HSE06 predicts that KNa2AuO2 in Pnnm has a calculated band gap of 3.57 eV. r2SCAN+rVV10 predicts that SnZn2P2Te in I-4m2, tetragonal has a calculated band gap of 0.88 eV. HSE06 gives Sr4CuAs3O12 in I-42d, tetragonal a calculated band gap of 3.30 eV. r2SCAN predicts that Pd7ScP2 in I4/mmm, tetragonal has a calculated band gap of 0.00 eV. r2SCAN-L predicts that Ag2ScMg in Fm-3m, cubic (constrained to the MgScCu2 lattice) has a calculated band gap of 0.00 eV. HSE06 predicts that ZrSrNaSbO6 in F-43m, cubic has a calculated band gap of 5.47 eV. r2SCAN predicts that ScBaHS2 in P4/mmm, tetragonal has a calculated band gap of 1.70 eV. r2SCANh gives PtSe2Br6 in P-1, triclinic a calculated band gap of 1.94 eV. HSE06 predicts that Cu2Al3 in P-3m1 (+1.6% uniaxial strain along [1-100]) has a calculated band gap of 0.00 eV. r2SCAN+rVV10 gives MoCuO4 in C2/c, monoclinic a calculated band gap of 0.40 eV. r2SCAN predicts that Co4FeV3 in I4/mmm, tetragonal (at 2.5 gigapascals) (remark: doubtful) has a calculated band gap of 0.00 eV. HSE06 predicts that BaAsTeO6 in P312, trigonal has a calculated band gap of 0.09 eV. LDA predicts that Pt3TaMg2 in P4/mmm, tetragonal has a calculated band gap of 0.00 eV. PBEsol gives MgCd2Sn2Se5 in R-3m (R-3m order with 40% unlike pairs) a calculated band gap of 0.00 eV. HSE06 predicts that BaPd3Ge2 in P6/mmm has a calculated band gap of 0.00 eV. HSE06 predicts that CoAg3F6 in P21/c, monoclinic has a calculated band gap of 2.55 eV. r2SCAN predicts that CdPbF4 in P4/mmm, tetragonal has a calculated band gap of 3.60 eV. HSE06 gives K2Ag2ThS4 in C2/m (+0.8% uniaxial strain along [100]) a calculated band gap of 2.44 eV. HISS gives anhydrous phase B (Mg14Si5O24) (under biaxial strain of +2% in the (001) plane) a calculated band gap of 7.61 eV. HSE06 gives MnPO4 in P-1, triclinic a calculated band gap of 3.07 eV. HSE06 gives C10H17Cl4N3V in P-1, triclinic a calculated band gap of 3.54 eV. r2SCAN gives FePdSb4 in P2/m a calculated band gap of 0.00 eV. HSE06 predicts that Al3Cr in P63/mmc, hexagonal has a calculated band gap of 0.00 eV. r2SCAN predicts that Sr2PdPt3Ge4 in P-4m2 has a calculated band gap of 0.00 eV. PBEsol gives a (101) slab of Ir3Si in I4/mcm, tetragonal (10.9 Å thin film) a calculated band gap of 0.00 eV. rev-vdW-DF2 gives Ga2AlN3 in P-3m1, trigonal a calculated band gap of 1.45 eV. Experimentally, Ga2AlN3 (alloy, P63mc) has a band gap of 4.09 eV (film, photoluminescence peak). HSE06 gives IrIn6O12 in R-3, rhombohedral a calculated band gap of 1.88 eV. HSE06 gives FeSe in P2/c a calculated band gap of 1.01 eV. HSE06 predicts that SnIn2CaO6 in R3, rhombohedral (under biaxial strain of +1.5% in the (10-10) plane) has a calculated band gap of 3.22 eV. r2SCAN+rVV10 gives MgCoSb2 in P3 a calculated band gap of 0.00 eV. GW (G0W0 from r2SCAN) predicts that ordered Sn0.1Si0.9 in I-4, tetragonal (start: r²SCAN) has a calculated band gap of 1.25 eV. HSE06 predicts that Na3LaCe2Se6 in C2/m has a calculated band gap of 2.88 eV.